Calculated properties

* AgGaSe2 (P42/m): GGA-PBEsol formation energy from the elements -0.31 eV atom⁻¹; vs experimental value: AgGaSe2 (I-42d): formation enthalpy = -0.6203 eV/atom (298 K, EMF)
* Cs2US2Cl4 (C2/m): r2SCAN shifted to the HSE06 gap with spin–orbit coupling computed E_onset − Eg 0.07 eV, direct absorption onset at α = 10 μm⁻¹ 4.04 eV, α_direct at λ = 589 nm 0.00 per μm, ideal solar cell efficiency η (thickness L = 0.5 μm, direct absorption) 10.6 %
* Ba2RhAg (R3m): r2SCAN+rVV10 real part of the dielectric function at 633 nm 2.7, imaginary part of the dielectric function at 633 nm 13
* Pb2S4SeZn3 (R3m): HSE06 computed Eg (direct) 1.423 eV
* LaNaO4V (P4/nmm): SevenNet-0 (machine-learned potential) (remark: not the ground state) frequency of the lowest Γ-point optical mode (negative values denote imaginary frequencies) 60.27 1/cm
* Mg2ZnAs2 (P3m1): DD-RSH-CAM with spin-orbit coupling computed Eg 1.13 eV
* N2Se2Sr5 (C2/m), under an applied pressure of 2 GPa: LDA direction-averaged hole mass mh (harmonic mean) 1.354 m_e
* Mg2In2Bi3 (P-1): r2SCAN+rVV10 bulk modulus B0 38 GPa
* Nb2NiZn3 (P63/mmc): r²SCAN single-crystal elastic constant C11 288 GPa, single-crystal elastic constant C12 102 GPa, single-crystal elastic constant C13 112 GPa, single-crystal elastic constant C33 287 GPa, single-crystal elastic constant C44 100 GPa
* Co3TaTi2 (P4/mmm): r²SCAN bulk modulus B0 179 GPa
* Ca2O6RuY (P21/c): r²SCAN principal component of the electric field gradient at the ruthenium site -1.48 ×10²¹ V/m², ηQ(Ru) 0.70, magnitude of the Ru quadrupole coupling constant 16.4 MHz, max. NQR freq. (Ru) 4.56 MHz
* Ca4IrSn (C2/c): r²SCAN Fermi-level DOS projected onto Ca 3d orbitals (per eV per Ca atom) 0.39, Fermi-level DOS projected onto Ir 5d orbitals (per eV per Ir atom) 0.23, Fermi-level DOS projected onto Sn 5s orbitals (per eV per Sn atom) 0.031, Fermi-level DOS projected onto Sn 5p orbitals (per eV per Sn atom) 0.60
* CuScSe2 (C2/m): r2SCAN shifted to the HSE06 gap computed E_onset − Eg 0.54 eV, direct absorption onset at α = 10 μm⁻¹ 2.30 eV, α_direct at λ = 589 nm 1.2 per μm, ideal solar cell efficiency η (thickness L = 0.5 μm, direct absorption) 18.2 %
* Al3Cm3Si3O12N2 (C2): r²SCAN conduction-band density-of-states effective mass 8.4 m_e, NC (300 K) 6.1e+20 cm^-3, energy separation to the next conduction band of the same spin 0.00 eV, energy separation to the opposite-spin conduction band minimum 0.06 eV, hole effective mass 3.3 m_e, valence band DOS mass 2.1 m_e
* Al4As2PSb (I-42m), +3% axial strain along [100] at fixed cross-section: LDA computed Eg 1.02 eV
* AsBaFZn (P4/nmm), 300 K: r²SCAN median mean free path Λ of thermal energy carriers 24 nm, median heat-carrier speed 2.0 km s⁻¹, median heat-carrier lifetime 10 ps
* Fe2GePd8 (C2/m): r²SCAN principal component of the electric field gradient at the iron site -1.89 ×10²¹ V/m², ηQ(Fe) 0.06, principal component of the electric field gradient at the germanium site -5.80 ×10²¹ V/m², ηQ(Ge) 0.67, magnitude of the Ge quadrupole coupling constant 27.5 MHz, max. NQR freq. (Ge) 4.41 MHz
* B1 lead monoselenide, antisite Se on the Pb sublattice (Se_Pb), under the most favorable growth conditions for the defect: r2SCAN+rVV10 with HSE06 band edges midgap formation energy 1.03 eV
* CoZr2 (I4/mcm): WC (remark: doubtful: it includes the strain energy of another functional's geometry) formation energy from the elements -0.27 eV atom⁻¹; vs experimental value: formation enthalpy = -79.3 kJ/mol, or -0.274 eV per atom (by direct synthesis calorimetry)
* Cr3O24P6W (P1): r2SCAN+U Curie point Tc 69 K, mean-field transition temperature TMF 101 K, Weiss constant θ 99 K, bandwidth of the spin-wave dispersion 45 meV, quadratic spin-wave dispersion coefficient 110 meV Å², micromagnetic exchange stiffness 0.62 pJ/m
* CsH3Mg (R-3m), vacancy on the Mg sublattice (V_Mg), 6c site (0, 0, 0.38), in equilibrium with the host's decomposition products: r2SCAN with HSE06 band edges midgap formation energy 2.08 eV
* Ta5Se2 (I4/mmm): r²SCAN ρa(300 K) 42 micro-ohm cm, c-axis resistivity at 300 K 340 micro-ohm cm
* BCoMo (Pnma): HSE06 with spin–orbit coupling thermoelectric power of the undoped crystal parallel to the a axis at 300 K -12 μV K⁻¹, thermoelectric power of the undoped crystal parallel to the a axis at 600 K -16 μV K⁻¹, thermoelectric power of the undoped crystal parallel to the a axis at 900 K -15 μV K⁻¹, undoped b-axis Seebeck coefficient at 300 K 2 μV K⁻¹, undoped b-axis Seebeck coefficient at 600 K 5 μV K⁻¹, undoped b-axis Seebeck coefficient at 900 K 7 μV K⁻¹
* Ag2CdS2Se2Si (Fmm2), 300 K: r²SCAN phonon frequency at 50% of cumulative κ_lat (grain size 100 nm) 33 1/cm, phonon frequency at 90% of cumulative κ_lat (grain size 100 nm) 170 1/cm
* orthorhombic CaB2O4(001)/tetragonal CuInSe2(110): r2SCAN+rVV10 interface separation energy 0.364 J/m^2, closest atomic contact across the interface 2.16 angstrom, interface dipole potential -0.752 eV
* cubic F6FeZr: HSE06 largest single-site spin moment (m_max) 3.750 μ_B
* AsPt2 (P63/mmc): r²SCAN interband contribution to ε2 at 3 eV 15, interband contribution to ε2 at 5 eV 8.3
* C10H9Cl3IO4S4 (P-1): r2SCAN+rVV10 formation energy from the elements -0.02 eV atom⁻¹
* F12Ga3LiRb2 (R-3m): r2SCAN shifted to the HSE06 gap zero-frequency electronic refractive index 1.42, high-frequency relative permittivity 2.00, refractive index at a wavelength of 589 nm 1.42, Δn(λ → ∞) 0.011, birefringence value (Δn) at λ = 589 nm 0.011, Abbe value 100
* HfNb(PO4)3 (R3c), holes: r2SCAN with spin–orbit coupling (remark: The holes are so heavy that they may hop rather than move in bands, which the calculation assumes) peak thermoelectric power factor per relaxation time at 300 K 8.4 ×10¹⁰ W/(m K² s), peak thermoelectric power factor per relaxation time at 600 K 9.7 ×10¹⁰ W/(m K² s), peak thermoelectric power factor per relaxation time at 900 K 10 ×10¹⁰ W/(m K² s)
* O6Rh2Ru (P42/mnm): r²SCAN computed Eg 0.00 eV
* monoclinic HfO2 (P21/c), Ca on Hf's site next to La on Hf's site: r²SCAN minimum computed energy of the pair at 4.54 Å relative to the pair at its shortest separation (total charge -3) -0.09 eV